DFT results

compound	space group	system	functional	result	measured
tetragonal BaPtTe	I4_1md	-	HSE06	modulus of rigidity (Hill average) 27.00 GPa; aggregate Young's modulus Y (VRH) 71.12 GPa; elastic stiffness constant C11 104.6 GPa; elastic stiffness constant C12 31.02 GPa; elastic stiffness constant C13 46.81 GPa; elastic stiffness constant C33 133.3 GPa	-
trigonal Al2As3Ga	P3m1	-	r2SCAN	modulus of rigidity (Hill average) 44.75 GPa; aggregate Young's modulus Y (VRH) 112.0 GPa; elastic stiffness constant C11 140.7 GPa; elastic stiffness constant C12 49.46 GPa; elastic stiffness constant C13 32.86 GPa	-
hcp Kr	-	under 1.5 GPa	rVV10	modulus of rigidity (Hill average) 6.05 GPa; aggregate Young's modulus Y (VRH) 15.94 GPa; elastic stiffness constant C11 23.35 GPa; elastic stiffness constant C12 12.01 GPa; elastic stiffness constant C13 8.41 GPa	-
Pb3MgSe4	I4/mmm	-	PBEsol	modulus of rigidity (Hill average) 29.93 GPa; aggregate Young's modulus Y (VRH) 76.06 GPa; elastic stiffness constant C11 132.1 GPa; elastic stiffness constant C12 14.15 GPa; elastic stiffness constant C13 16.80 GPa	-
cubic CuPo	F-43m	-	PET-MAD-S 1.6 (machine-learned potential)	modulus of rigidity (Hill average) 10.49 GPa; aggregate Young's modulus Y (VRH) 29.74 GPa; elastic stiffness constant C11 69.69 GPa; elastic stiffness constant C12 55.98 GPa; elastic stiffness constant C44 13.95 GPa; Voigt-Reuss-Hill Poisson ratio ν_VRH 0.418	-
hexagonal CuGe2Mg4Pt	P-6m2	-	PET-OMat-S (machine-learned potential)	modulus of rigidity (Hill average) 33.77 GPa; aggregate Young's modulus Y (VRH) 87.66 GPa; elastic stiffness constant C11 135.7 GPa; elastic stiffness constant C12 81.48 GPa; elastic stiffness constant C13 31.16 GPa; elastic stiffness constant C33 110.2 GPa	-
monoclinic AuCuLa2	Pm	-	PET-OMat-S (machine-learned potential)	modulus of rigidity (Hill average) 8.23 GPa; aggregate Young's modulus Y (VRH) 23.47 GPa; Voigt-Reuss-Hill Poisson ratio ν_VRH 0.426; isotropic aggregate VP 2.752 km/s; isotropic aggregate VS 0.990 km/s; elastic-constant Debye temperature TD 112.2 K	-
tetragonal AuCs5O2S	P4/mmm	-	MACE-MPA-0 (machine-learned potential)	modulus of rigidity (Hill average) 8.78 GPa; aggregate Young's modulus Y (VRH) 23.06 GPa; elastic stiffness constant C11 36.86 GPa; elastic stiffness constant C12 10.50 GPa; elastic stiffness constant C13 10.02 GPa; elastic stiffness constant C33 51.67 GPa	-
V4Mo2N3	C2	-	PET-OMat-S (machine-learned potential)	modulus of rigidity (Hill average) 122.7 GPa; aggregate Young's modulus Y (VRH) 319.7 GPa; Voigt-Reuss-Hill Poisson ratio ν_VRH 0.302; isotropic aggregate VP 7.740 km/s; isotropic aggregate VS 4.120 km/s; elastic-constant Debye temperature TD 613.1 K	-
monoclinic Cd4MgS3Se2	C2/m	-	PET-OMat-S (machine-learned potential)	modulus of rigidity (Hill average) 33.75 GPa; aggregate Young's modulus Y (VRH) 86.61 GPa; Voigt-Reuss-Hill Poisson ratio ν_VRH 0.283; isotropic aggregate VP 4.447 km/s; isotropic aggregate VS 2.446 km/s; elastic-constant Debye temperature TD 292.2 K	-
Hf2TlN	P63/mmc	-	PET-OMat-S (machine-learned potential)	modulus of rigidity (Hill average) 67.15 GPa; aggregate Young's modulus Y (VRH) 173.0 GPa; elastic stiffness constant C11 227.0 GPa; elastic stiffness constant C12 76.87 GPa; elastic stiffness constant C13 105.1 GPa; elastic stiffness constant C33 198.7 GPa	-
orthorhombic Nb2Ta	Cmmm	-	SevenNet-l3i5 (machine-learned potential)	modulus of rigidity (Hill average) 9.24 GPa; aggregate Young's modulus Y (VRH) 27.25 GPa; Voigt-Reuss-Hill Poisson ratio ν_VRH 0.475; isotropic aggregate VP 4.183 km/s; isotropic aggregate VS 0.913 km/s; elastic-constant Debye temperature TD 117.8 K	-
tetragonal BrLa3O4	P4/mmm	-	MACE-MPA-0 (machine-learned potential)	modulus of rigidity (Hill average) 14.60 GPa; aggregate Young's modulus Y (VRH) 40.08 GPa; elastic stiffness constant C11 138.1 GPa; elastic stiffness constant C12 47.63 GPa; elastic stiffness constant C13 14.91 GPa; elastic stiffness constant C33 73.80 GPa	-
orthorhombic Ag2CdS2Se2Sn	Fmm2	-	PBEsol	modulus of rigidity (Hill average) 14.51 GPa; aggregate Young's modulus Y (VRH) 40.15 GPa; Voigt-Reuss-Hill Poisson ratio ν_VRH 0.383; isotropic aggregate VP 3.746 km/s; isotropic aggregate VS 1.629 km/s; elastic-constant Debye temperature TD 186.4 K	-
pyrite-type O2Si	-	-	PET-OMAD-S (machine-learned potential)	modulus of rigidity (Hill average) 221.7 GPa; aggregate Young's modulus Y (VRH) 543.5 GPa; elastic stiffness constant C11 646.2 GPa; elastic stiffness constant C12 172.6 GPa; elastic stiffness constant C44 212.1 GPa; Voigt-Reuss-Hill Poisson ratio ν_VRH 0.226	O2Si (amorphous, fused quartz): shear modulus = 31.2 GPa (298 K); O2Si (amorphous, fused silica): Young's modulus = 72 GPa (298 K); O2Si (amorphous, vitreous): Poisson's ratio = 0.17 (298 K)
CaWO4	I41/a	-	PBEsol	modulus of rigidity (Hill average) 28.73 GPa; aggregate Young's modulus Y (VRH) 77.13 GPa; elastic stiffness constant C11 142.8 GPa; elastic stiffness constant C12 70.64 GPa; elastic stiffness constant C13 45.94 GPa	shear modulus = 37.41 GPa (tetragonal, 293 K, Hill average of single-crystal elastic constants), Young's modulus = 96 GPa, C11 = 143 GPa (single crystal, 293 K), C12 = 65.9 GPa (4.2 K, ultrasound velocities), C13 = 56.17 GPa (300 K, ultrasound velocities)
orthorhombic Ag8InSn3	Imm2	-	SevenNet-0 (machine-learned potential)	modulus of rigidity (Hill average) 8.71 GPa; aggregate Young's modulus Y (VRH) 25.00 GPa; frequency of the highest optical mode at Γ in the computed cell 125.1 1/cm; excess enthalpy over a mechanical mixture of Cmcm Ag2In and Cmcm Ag2Sn -1.868 meV atom⁻¹; Voigt-Reuss-Hill Poisson ratio ν_VRH 0.435; isotropic aggregate VP 2.892 km/s	-
rhombohedral P2PbTe4	R-3m	-	LDA	modulus of rigidity (Hill average) 35.71 GPa; aggregate Young's modulus Y (VRH) 88.11 GPa; elastic stiffness constant C11 109.4 GPa; elastic stiffness constant C12 23.06 GPa; elastic stiffness constant C13 40.61 GPa	-
Y2FeAl6	Fm-3m	-	MACE-MPA-0 (machine-learned potential)	modulus of rigidity (Hill average) 56.85 GPa; aggregate Young's modulus Y (VRH) 138.8 GPa; elastic stiffness constant C11 187.2 GPa; elastic stiffness constant C12 30.59 GPa; elastic stiffness constant C44 45.79 GPa; frequency of the highest optical mode at Γ in the computed cell 350.4 1/cm	-
monoclinic ordered Ta0.5Nb2.5N5	Cm	-	PET-OMat-S (machine-learned potential)	modulus of rigidity (Hill average) 85.30 GPa; aggregate Young's modulus Y (VRH) 225.4 GPa; frequency of the highest optical mode at Γ in the computed cell 830.9 1/cm; excess enthalpy over a mechanical mixture of Cmcm Ta3N5 and Cmcm Nb3N5 1.201 meV atom⁻¹; Voigt-Reuss-Hill Poisson ratio ν_VRH 0.321; isotropic aggregate VP 7.254 km/s	-
ZrNb2CN2	I4/mmm	-	MACE-MPA-0 (machine-learned potential)	modulus of rigidity (Hill average) 58.88 GPa; aggregate Young's modulus Y (VRH) 165.5 GPa; elastic stiffness constant C11 445.5 GPa; elastic stiffness constant C12 270.3 GPa; elastic stiffness constant C13 159.0 GPa; elastic stiffness constant C33 552.7 GPa	-
LiCd2InTe4	I-42m	-	r2SCAN	modulus of rigidity (Hill average) 13.11 GPa; aggregate Young's modulus Y (VRH) 34.70 GPa; elastic stiffness constant C11 42.77 GPa; elastic stiffness constant C12 26.41 GPa; elastic stiffness constant C13 27.93 GPa	-
trigonal Cd2HgS3	P3m1	-	LDA	modulus of rigidity (Hill average) 17.52 GPa; aggregate Young's modulus Y (VRH) 48.19 GPa; elastic stiffness constant C11 94.56 GPa; elastic stiffness constant C12 53.14 GPa; elastic stiffness constant C13 46.92 GPa	-
monoclinic BrCl3Fr2K2	Pm	-	PBEsol	modulus of rigidity (Hill average) 7.22 GPa; aggregate Young's modulus Y (VRH) 18.65 GPa; frequency of the highest optical mode at Γ in the computed cell 134.2 1/cm; excess enthalpy over a mechanical mixture of R-3m FrKCl2 and R-3m FrKBr2 3.257 meV atom⁻¹; Voigt-Reuss-Hill Poisson ratio ν_VRH 0.291; isotropic aggregate VP 2.510 km/s	-
CdHg3Te4	R3m	-	Stillinger-Weber (force field)	modulus of rigidity (Hill average) 15.70 GPa; aggregate Young's modulus Y (VRH) 41.92 GPa; elastic stiffness constant C11 65.41 GPa; elastic stiffness constant C12 32.02 GPa; elastic stiffness constant C13 29.73 GPa; elastic stiffness constant C33 67.56 GPa	-
tetragonal Co4Ga3Sn	P4/mmm	-	PET-OMat-S (machine-learned potential)	modulus of rigidity (Hill average) 47.08 GPa; aggregate Young's modulus Y (VRH) 128.1 GPa; elastic stiffness constant C11 199.4 GPa; elastic stiffness constant C12 120.3 GPa; elastic stiffness constant C13 132.2 GPa; elastic stiffness constant C33 213.6 GPa	-
rhombohedral AlBiCl6	R-3	-	vdW-DF-cx	modulus of rigidity (Hill average) 20.91 GPa; aggregate Young's modulus Y (VRH) 52.82 GPa; elastic stiffness constant C11 64.43 GPa; elastic stiffness constant C12 19.30 GPa; elastic stiffness constant C13 25.90 GPa	-
Pd9In2Sn	P-3m1	-	PET-OMat-S (machine-learned potential)	modulus of rigidity (Hill average) 40.53 GPa; aggregate Young's modulus Y (VRH) 111.0 GPa; frequency of the highest optical mode at Γ in the computed cell 188.2 1/cm; excess enthalpy over a mechanical mixture of Pm-3m Pd3Sn and Pm-3m Pd3In -4.413 meV atom⁻¹; Voigt-Reuss-Hill Poisson ratio ν_VRH 0.369; isotropic aggregate VP 4.215 km/s	-
trigonal AgTe2Y	P-3m1	-	LDA	modulus of rigidity (Hill average) 26.15 GPa; aggregate Young's modulus Y (VRH) 69.12 GPa; elastic stiffness constant C11 95.65 GPa; elastic stiffness constant C12 45.58 GPa; elastic stiffness constant C13 48.86 GPa; elastic stiffness constant C33 105.2 GPa	-
orthorhombic BiCsLi4RbSb	Pmm2	-	PBEsol	modulus of rigidity (Hill average) 10.10 GPa; aggregate Young's modulus Y (VRH) 25.10 GPa; frequency of the highest optical mode at Γ in the computed cell 386.7 1/cm; excess enthalpy over a mechanical mixture of Pmm2 CsRbLi4Sb2 and Pmm2 CsRbLi4Bi2 0.275 meV atom⁻¹; Voigt-Reuss-Hill Poisson ratio ν_VRH 0.242; isotropic aggregate VP 2.757 km/s	-
tetragonal CIn2NY6	P4/mmm	-	SevenNet-0 (machine-learned potential)	modulus of rigidity (Hill average) 32.91 GPa; aggregate Young's modulus Y (VRH) 85.91 GPa; elastic stiffness constant C11 132.9 GPa; elastic stiffness constant C12 46.10 GPa; elastic stiffness constant C13 44.66 GPa; elastic stiffness constant C33 125.1 GPa	-
trigonal Co3Ni2Pt	P3m1	-	SevenNet-l3i5 (machine-learned potential)	modulus of rigidity (Hill average) 69.63 GPa; aggregate Young's modulus Y (VRH) 179.2 GPa; elastic stiffness constant C11 226.1 GPa; elastic stiffness constant C12 90.24 GPa; elastic stiffness constant C13 83.32 GPa; elastic stiffness constant C33 302.1 GPa	-